Calculated properties

Zn2SiO5 [Imm2], at 600 kelvin
functional: DFT (r2SCAN)
lattice thermal conductivity: 1.9 W/(m K)
isotopically pure lattice thermal conductivity: 1.9 W/(m K)
lattice thermal conductivity in 100 nm grains: 1.5 W/(m K)
lattice thermal diffusivity: 0.70 mm²/s
isochoric heat capacity: 2.72 MJ/(m³ K)
heat capacity weighted anharmonic linewidth percent of frequency: 8.0

LaRhZn [Pnma]
functional: DFT (r2SCAN)
unscreened plasma energy of free electrons: 3.65 eV
least unscreened plasma energy over polarisations: 3.05 eV
lowest plasmon: 12.42 eV
sunlight absorbed by an opaque piece: 41 %
daylight through a 10 nm film: 20 %
width of hyperbolic range: 0.00 eV

zinc-blende beryllium monoxide, (110) biaxial strain, ε = -1%
functional: DFT (r2SCAN)
computed band gap: 7.73 eV
experimental value: unstrained BeO (wurtzite, P63mc): band gap = 10.6 eV

Pnnm CrB4(001) on Pbca ZnAs(001)
functional: r²SCAN+rVV10
shortest distance across: 2.13 Å
interface dipole: 0.23 eV

Ag2Cu [P4/nmm], (001) surface, 11.1 Å film
functional: hybrid DFT (HSE06)
computed band gap: 0.00 eV

Zr3TaC2N2 [R-3m]
functional: DFT (r2SCAN)
states at the Fermi level: 0.29 per eV per atom

K2MnH6 [Fm-3m]
functional: hybrid DFT (HSE06)
largest spin moment on one atom: 2.386 μB

Zr3SnN2 [P63/mmc]
functional: DFT (r2SCAN)
colour CIELAB (L*): 83
colour CIELAB (a*): -3
colour CIELAB (b*): 5
colour CIELAB (C*): 6

NaTlUS3 [P21/m]
functional: r²SCAN+rVV10
electrons per atom (filled shells, Tl 6s): 1.9
band centre from the Fermi level (filled shells, Tl 6s): -4.91 eV
electrons per atom (filled shells, Tl 6p): 1.0
electrons per atom (filled shells, U 6d): 2.4
electrons per atom (filled shells, U 5f): 2.9
band centre from the Fermi level (filled shells, U 5f): -1.23 eV

Cd3Zn2S4Te [R3m]
functional: AM05
computed band gap: 0.40 eV

La2Au4InSn3 [P-4m2]
functional: DFT (r2SCAN)
states at the Fermi level per eV per atom of its element (Sn 5p): 0.31

LaICl2 [P21/m]
functional: r²SCAN+rVV10 shifted to the HSE06 gap
refractive index at long wavelengths: 2.06
electronic permittivity: 4.24
refractive index at 589 nm: 2.12
birefringence at long wavelengths: 0.067
birefringence at 589 nm: 0.081
Abbe number: 24

Sc6GaTe2 [P-62m]
functional: DFT (r2SCAN)
remark: metallic, and in good metals electrons carry most of the heat
bulk over shear modulus: 1.58
longitudinal sound speed: 5.29 km/s
transverse sound speed: 3.10 km/s
mean sound speed: 3.44 km/s
Debye temperature: 363 K
minimum lattice thermal conductivity: 0.80 W/(m K)

dialuminum trisulfide [R-3c]
functional: DFT (r2SCAN)
remark: without LO-TO splitting
top optical phonon: 411 cm-1

Na2PdTeS [Cm]
functional: hybrid DFT (HSE06)
computed band gap: 1.19 eV

LaAu10Zn2 [Fmmm]
functional: DFT (r2SCAN)
mean Bader charge (La): 1.81 e
mean Bader charge (Au): -0.30 e
mean Bader charge (Zn): 0.60 e